First-principles data

Calculations on C4Hf3Nb (P4/mmm) with PBEsol+DMFT yield a Sommerfeld coefficient γ of 4.024 mJ/(mol K²). With PBEsol+DMFT, we obtain for FeNb2Zn3 (R-3m) a Sommerfeld coefficient γ of 28.500 mJ/(mol K²). Calculations on VCr3 (Immm) with PBEsol+DMFT yield a Sommerfeld coefficient γ of 6.104 mJ/(mol K²). With PBEsol+DMFT, we obtain for Mn3P (I-4) a Sommerfeld coefficient γ of 26.848 mJ/(mol K²). Experiment gives Mn3P (I-4) a Sommerfeld coefficient of 104 mJ/(mol K²). Calculations on Re3S4Se4Ti (P3m1) with PBEsol+DMFT yield a Sommerfeld coefficient γ of 27.08 mJ/(mol K²). With PBEsol+DMFT, we obtain for Ni6PtZn2 (C2/m) a Sommerfeld coefficient γ of 83.070 mJ/(mol K²). With PBEsol+DMFT, we obtain for ordered Zr0.75Ti1.25N (Imm2) a Sommerfeld coefficient γ of 3.909 mJ/(mol K²). With PBEsol+DMFT, we obtain for BCo (Cmcm) a Sommerfeld coefficient γ of 1.966 mJ/(mol K²). In experiments on BCo (Pnma), the Sommerfeld coefficient is 0.66 mJ/(mol K²).